Computed values

| formula | symmetry | case | method | remark | result | experiment |
|---|---|---|---|---|---|---|
| CaSn0.5Rh0.5O3 | Pnma | random alloy | r2SCAN meta-GGA | - | ΔH_mix 25.7 meV atom⁻¹; mixing enthalpy interaction parameter 0.514 eV per shared site; total spin moment per atom 0.10 μ_B/atom; theoretical density 5.58 g cm⁻³; relative excess volume V^E/V_Vegard 0.3 % | - |
| rhombohedral Sr2Au3Ge | R-3m, rhombohedral | - | MACE-MPA-0 (machine-learned potential) | - | wavenumber of the lowest-lying optical phonon at the Brillouin zone centre (negative if imaginary) 12.04 cm⁻¹ | - |
| NaCl-type gadolinium arsenide | - | - | DFT (PBE) | - | average volume per atom 25.6 Å³/atom | volume 25.08 Å³/atom (diffraction) |
| chloraluminite (AlCl3·6H2O) | - | - | r2SCAN+rVV10 | - | average volume per atom 10.5 Å³/atom | volume 10.92 Å³/atom (diffraction) |
| tetragonal Mo2Ge3 | I4/mmm, tetragonal | - | DFT (PBEsol) | - | wavenumber of the lowest-lying optical phonon at the Brillouin zone centre (negative if imaginary) 117.1 cm⁻¹ | - |
| rhombohedral NaSn2(AsO4)3 | R-3c, rhombohedral | - | r2SCAN meta-GGA | - | bulk/shear modulus ratio 2.16; longitudinal sound velocity vL 6.19 km/s; transverse wave speed cT 3.31 km/s; average sound velocity 3.70 km/s; Debye temperature θD 448 K; minimum lattice thermal conductivity κ_min 1.2 W/(m K) | - |
| monoclinic Sb8Se5STe6 | Cm, monoclinic | +1.5% uniaxial strain along [100] | HSE06+D3(BJ) | - | calculated minimum direct band gap 0.700 eV | - |
| C7H8Cl3N4ORe | P-1 | - | r2SCAN+rVV10 | - | electron band mass 12.00 m₀ | - |
| hexagonal Ba5Ta2O9Cl2 | P6_3/mmc, hexagonal | - | HSE06 hybrid DFT | - | calculated band gap Eg 4.99 eV | - |
| tetragonal TaPtZn2 | P4mm, tetragonal | (110) facet, 6.0 Å film | HSE06 hybrid DFT | - | electron work function 4.52 eV | - |
| triclinic Na2Mg(SO3)2·2H2O | P-1, triclinic | hole transport | HSE06 with spin–orbit coupling | The holes are so heavy that they may hop rather than move in bands, which the calculation assumes | thermopower S with 1e+18 carriers/cm³ at 600 K 819 μV/K; thermopower S with 1e+19 carriers/cm³ at 600 K 620 μV/K; thermopower S with 1e+20 carriers/cm³ at 600 K 422 μV/K; thermopower S with 1e+21 carriers/cm³ at 600 K 219 μV/K | - |
| orthorhombic Mg8ZnGa2 | Immm, orthorhombic | - | r2SCAN meta-GGA | - | Zn 3d electron count per atom (filled states) 10; EF-referenced center of mass of the occupied Zn 3d partial DOS -7.50 eV; Ga 4s electron count per atom (filled states) 1.7; EF-referenced center of mass of the occupied Ga 4s partial DOS -6.48 eV; Ga 4p electron count per atom (filled states) 3.9; EF-referenced center of mass of the occupied Ga 4p partial DOS -2.62 eV | - |
| Na3TbEr2O6 | C2/m | - | r2SCAN meta-GGA | - | minimum erbium–oxygen bond distance d_min 2.26 Å; minimum terbium–oxygen bond distance d_min 2.30 Å; minimum sodium–oxygen bond distance d_min 2.48 Å | - |
| Rb2HoYSe4 | P2/m | - | r2SCAN+rVV10 | - | electron effective mass along b 0.48 m₀; electron effective mass along a direction 4° from [100] 0.49 m₀; conduction-band effective mass at 4° from the normal to the (001) plane 0.70 m₀ | - |
| triclinic MnIn2GaO6 | P1, triclinic | - | r2SCAN+U and HSE06 | - | wavenumber of the highest-lying longitudinal polar phonon 686 cm⁻¹ | - |
| orthorhombic Ba3Pd2Hg3 | Cmcm, orthorhombic | - | r2SCAN meta-GGA | - | average volume per atom 30.1 Å³/atom | - |